At the HSE level, LiSiB [P6_3mc] shows a volume of 10.2 Å³ per atom.

According to r2SCAN with HSE06 band edges, a nitrogen-for-oxygen substitution (N(O)) in KNaSmTaO5 [P4/nmm] (site 2c at 0.25 0.25 0.96, in the growth that favours it most) has a formation energy with Fermi level in mid gap of 1.56 eV.

At the r2SCAN+rVV10 level, NbMoN [P4/nmm] shows a density of states within about 0.2 eV of the Fermi level of 0.291 states/eV per atom.

According to r2SCAN+U, NiCoRhO4 [P4122] (at 300 K) has a lattice thermal conductivity (a) of 18 W/(m K), a lattice thermal conductivity (b) of 18 W/(m K) and a lattice thermal conductivity (c) of 17 W/(m K).

According to r2SCAN+SOC, ScPtPd2 [P4/mmm] (at 15 GPa) has a density of states within about 0.2 eV of the Fermi level of 0.639 states/eV per atom and a mean Fermi velocity of 3.958 10⁵ m/s.

At the GGA-PBEsol level, Pb4AsSbBr2 [P2/m] shows a lowest optical phonon at the zone centre (negative if imaginary) of 24.85 cm⁻¹.

According to r2SCAN+rVV10, Ba2La4Sb3O2 [I4/mmm] (remark: metallic, and in good metals electrons carry most of the heat) has a bulk over shear modulus of 1.90, a longitudinal sound speed of 3.94 km/s, a transverse sound speed of 2.19 km/s, a mean sound speed of 2.44 km/s, a Debye temperature of 233 K and a minimum lattice thermal conductivity of 0.48 W/(m K).

At the r2SCAN+rVV10 level, CsUTe2Cl [P2_1/m] shows a field gradient Vzz (Cs) of -6.08 ×10²¹ V/m², a field gradient's asymmetry (Cs) of 0.04, a quadrupole coupling size (Cs) of 0.504 MHz, a highest NQR line (Cs) of 0.108 MHz, a field gradient Vzz (Cl) of 3.06 ×10²¹ V/m² and a field gradient's asymmetry (Cl) of 0.81.

According to r²SCAN, Y3Sc [Imm2] has a wavelength (dip in reflectance) of 720 nm and a reflectance (dip in reflectance) of 51 %.

According to HSE, PuRh2Si2 [I4/mmm] (remark: not the ground state; doubtful: the cells may be in different spin or electronic states, so their differences needn't come from the stated change) has a net magnetic moment of 1.06 μB per atom.

According to r²SCAN, Er2CrS4 [Pca2_1] has a hole mass (along b) of 1.5 m_e, a hole mass (along a) of 3.7 m_e and a hole mass (along c) of 4.3 m_e.

According to r²SCAN, 2H-MoSe2 [P63/mmc] has a band edge's slope at 300 K (conduction edge at a fixed lattice) of -0.20 meV/K, a band edge's zero point shift (conduction edge at a fixed lattice) of -30 meV and a band edge's shift at 300 K (conduction edge at a fixed lattice) of -69 meV.

According to r²SCAN, NdPd3S4 [Pm-3n] (remark: 4f levels left out) has a calculated band gap of 0.00 eV.

At the r²SCAN level, SrCa2O3 [P-3m1] shows an electron mass (in the ab plane) of 0.55 m_e and an electron mass (along c) of 0.59 m_e.

At the r2SCAN+U level, Rb3LiCo2F9 [P-1] shows a net magnetic moment of 0.00 μB per atom.

According to r2SCAN+rVV10, MgMoF8 [P-1] has a calculated least direct gap of 3.91 eV.

At the HSE level, ordered Si0.5Ge0.5 [P-6m2] (remark: without LO-TO splitting) shows a highest zone-center phonon frequency of 475 cm⁻¹. In experiments on Si0.5Ge0.5 (diamond-type random alloy, Fd-3m), the highest zone-centre phonon is 490 cm⁻¹ (film, 300 K, Raman scattering).

According to r2SCAN with the coupling to phonons, CuBe2 [Fd-3m] (spin-orbit: if heavy) has a Sommerfeld coefficient γ in r2SCAN, with any correction for spin-orbit coupling of 1.15 mJ/(mol K²).

At the r²SCAN level, CaLaGa3 [Cmcm] shows a net magnetic moment of 0.00 μB per atom.

According to r²SCAN, a (110)-oriented surface of Cu3Al [P4/mmm] (terminated by CuAl over 2 Cu) has a work function of 4.26 eV.

At the HSE level, a (111)-oriented surface of InWO4 [Cmmm] (terminated by O over O and InW, from the bulk band edges) shows a surface electron affinity of 3.56 eV.

According to r2SCAN+rVV10, KBi2 [Fd-3m] has a vibrational free energy (50 K) of 10 meV/atom, a vibrational free energy (100 K) of -1 meV/atom, a vibrational free energy (200 K) of -40 meV/atom, a vibrational free energy (298 K) of -91 meV/atom, a vibrational free energy (600 K) of -293 meV/atom and a vibrational free energy (1000 K) of -620 meV/atom.

At the PET-OMat-S (machine-learned potential) level, MgZn2Se3 [I-4m2] shows a shear modulus (Hill average) of 22.89 GPa, a Young's modulus (Hill average) of 59.83 GPa, an elastic constant C11 of 89.02 GPa, an elastic constant C12 of 23.70 GPa, an elastic constant C13 of 41.90 GPa and an elastic constant C33 of 72.25 GPa.

At the r2SCAN+rVV10 level, Tm5Sb3 [P6_3/mcm] shows a resistivity times mean free path along worst axis of 31.0 ×10⁻¹⁶ Ω m² and a spin polarisation of current of 11 %.

According to r2SCAN with HSE06 band edges, a europium-for-praseodymium substitution (Eu(Pr)) in NaPrO2 [I4_1/amd] (in the growth that favours it most) has a formation energy with Fermi level in mid gap of 0.05 eV.

At the LAK level, Cs2PdTe2 [Immm] shows a hole mass (harmonic mean over directions) of 0.760 m_e.

At the r2SCAN+rVV10 with HSE06 band edges level, a CuInSe2 (101)/CuAlSe2 (101) heterostructure, lattice match 3 (remark: this method missed its lab check) shows a valence offset (film less substrate) of 0.20 eV and a conduction offset (film less substrate) of -1.36 eV.

According to r²SCAN, Sr2Ga2SiO7 [P2_1] (at 600 K) has a lattice thermal conductivity within one 100 nm grain (a) of 1.1 W/(m K), a lattice thermal conductivity within one 100 nm grain (b) of 1.4 W/(m K) and a lattice thermal conductivity within one 100 nm grain (c) of 1.3 W/(m K).

At the r²SCAN level, LaCuO2 [P6_3/mmc] shows a percent change of axes for 1 percent of volume (a) of 0.39 and a percent change of axes for 1 percent of volume (c) of 0.23.

At the r²SCAN level, Ta5VFe4 [P4/mmm] shows a nearest neighbours (Ta–Fe) of 2.65 Å and a nearest neighbours (Ta–V) of 2.72 Å.

According to HSE, HfO2 [P4_2/nmc] (-1.6% uniaxial strain along [110]) has a mean electron effective mass of 0.84 electron masses.

At the r²SCAN level, Sr2GaNbO6 [I4/m] shows a highest phonon frequency of 834 cm-1, a mean phonon frequency of 321 cm-1, a Debye temperature of the mean phonon frequency of 615 K, a widest phonon gap of 122 cm-1, a zero point energy of 59.7 meV/atom and an isochoric specific heat at 298 K of 0.460 J/(g K).